First-principles data

| formula | space group | case | method | remark | result | experimental value |
|---|---|---|---|---|---|---|
| IrV2O5 | Pmn2_1, No. 31 | - | r2SCAN+U | - | volume 10.4 Å³/atom | - |
| TmNi2B2C | I4/mmm, No. 139 | - | r2SCAN meta-GGA | - | nearest neighbours (B–C) 1.49 Å; nearest neighbours (Ni–B) 2.07 Å; nearest neighbours (Tm–C) 2.45 Å | - |
| Tb(HCO2)3 (11-20) | R3m, No. 160 | terminated by O over H, C and O | r2SCAN meta-GGA | 4f levels left out | tensile surface stress averaged over directions 0.4 N/m | - |
| Ni60Hf31Ta9 metallic glass (at.%) | - | - | r2SCAN meta-GGA | a learned potential made the glass | density 12.277 g/cm³; formation energy -0.332 eV/atom | - |
| Sr4Ag3Ga | Pmm2, No. 25 | - | PET-MAD-S 1.6 (machine-learned potential) | - | shear modulus (Hill average) 14.92 GPa; Young's modulus (Hill average) 38.78 GPa; Poisson's ratio (Hill average) 0.300; longitudinal speed of sound in a polycrystal 3.263 km/s; transverse speed of sound in a polycrystal 1.744 km/s; elastic Debye temperature 183.7 K | - |
| dimorphite (As4S3) | - | - | rev-vdW-DF2 | - | elastic constant C33 14.0 GPa; elastic constant C44 7.8 GPa; elastic constant C66 7.2 GPa | - |
| Na5Li3Cl8 | R-3m | - | r2SCAN meta-GGA | - | theoretical least direct gap 6.29 eV | - |
| Nb3Mn3Ge2Si | P-62m, No. 189 | - | r2SCAN meta-GGA | - | field gradient Vzz (Nb) -3.43 ×10²¹ V/m²; field gradient's asymmetry (Nb) 0.69; quadrupole coupling size (Nb) 26.6 MHz; highest NQR line (Nb) 4.26 MHz; field gradient Vzz (Mn) 1.41 ×10²¹ V/m²; field gradient's asymmetry (Mn) 0.64 | - |
| Na2SrThSe4 | P2/m, No. 10 | - | r2SCAN + SOC | - | valence spin splitting 0.00 meV; valence spin splitting coefficient α 0.00 eV Å; conduction spin splitting 0.00 meV; conduction spin splitting coefficient α 0.00 eV Å | - |
| TmAu2 | I4/mmm, No. 139 | - | r2SCAN meta-GGA | - | interband ε2 (0.5 eV) 8.4; interband ε2 (0.75 eV) 9.2; interband ε2 (1 eV) 9.1; interband ε2 (1.25 eV) 11; interband ε2 (1.5 eV) 15; interband ε2 (2 eV) 25 | - |
| LiTl2CrF6 | Fm-3m, No. 225 | - | r2SCAN+U | - | net moment 0.30 μB/atom | - |
| Cu2InGaTe4 | I-4, No. 82 | - | r2SCAN+rVV10 | - | rms displacement at 298 K (Cu, c) 0.127 Å; rms displacement at 298 K (Cu, perpendicular to c) 0.131 Å; rms displacement at 298 K (In, c) 0.116 Å; rms displacement at 298 K (In, perpendicular to c) 0.116 Å; rms displacement at 298 K (Ga, c) 0.111 Å; rms displacement at 298 K (Ga, perpendicular to c) 0.112 Å | - |
| a-SiO2–K2O (87 mol% SiO2, 13 mol% K2O) | - | - | r2SCAN+rVV10 | a learned potential made the glass | mean Born charge (K) 1.16 e; mean Born charge (O) -1.60 e; mean Born charge (Si) 3.10 e | - |
| Fe7Zn | P4/mmm, No. 123 | double counting: fixed, bands: pbesol, kelvin: 600 | PBEsol+DMFT at 600 K with a fixed double counting | - | magnetic ions' share of the states at the poorer edge of the gap by DMFT, taken as 0 if there is no gap or a wide band sets it 0.00 %; mean lasting moment of the Fe atoms by DMFT 1.79 μB | - |
| InN(11-20) [P6_3mc]/BaSnO3(100) [Pm-3m] | - | - | r2SCAN+rVV10 | - | work of separation 2.86 J/m²; shortest distance across 2.07 Å; interface dipole 1.08 eV | - |
| Pb4ScSb3O13 | R3m, No. 160 | - | r2SCAN meta-GGA | - | energy of formation -1.81 eV/atom | - |
| V4Si2C | Pbam, No. 55 | - | r2SCAN meta-GGA | - | elastic constant (C44) 106 GPa; elastic constant (C55) 141 GPa; elastic constant (C66) 170 GPa | - |
| KOsTeO6 | P312 | - | r2SCAN meta-GGA | - | field gradient Vzz (K) -2.23 ×10²¹ V/m²; field gradient's asymmetry (K) 0.02; quadrupole coupling size (K) 3.25 MHz; highest NQR line (K) 1.63 MHz; field gradient Vzz (Te) 6.06 ×10²¹ V/m²; field gradient's asymmetry (Te) 0.24 | - |
| NaIn3As2Te2 | P-4m2 | - | PET-OMat-S (machine-learned potential) | - | bulk modulus 31 GPa | - |
| La2AuAs2O | C2/m, No. 12 | - | r2SCAN + SOC | The undoped crystal's own electrons and holes change the coefficient by 10 μV/K or more up to 10¹⁹ per cm³ at 300 K, up to 10²⁰ at 600 K and up to 10²⁰ at 900 K, and the second set's often at heavier doping and lower temperature too. Those values, of which some even have their sign reversed, hang on the gap, and on giving electrons and holes the same relaxation time. r2SCAN usually makes a gap too narrow. HSE06 gives these bands a gap of 0.27 eV | undoped Seebeck coefficient (300 K) -70 μV/K; undoped Seebeck coefficient (600 K) -25 μV/K; undoped Seebeck coefficient (900 K) -1 μV/K | - |
| SrNbNO2 | P4mm | - | QSGW | - | theoretical band gap 3.82 eV | SrNbNO2 (alloy, I4/mcm): band gap = 1.9 eV (optical absorption edge) |
| SnO2(100) [P4_2/mnm]/InGaP2(100) [P-4m2] [zincblende (110)] heterointerface | - | - | r2SCAN+rVV10 with HSE06 band edges | - | valence offset (film less substrate) -3.02 eV; conduction offset (film less substrate) -1.95 eV | - |
| Cu2SnSb | R-3m | - | DFT-LDA | doubtful: it includes the strain energy of another functional's geometry | energy of formation 0.27 eV/atom | - |
| Na8TiP4 | Fd-3m, No. 227 | - | r2SCAN meta-GGA | - | energy above hull 0.0 meV/atom; cohesive energy 2.71 eV/atom; density 1.97 g/cm³ | - |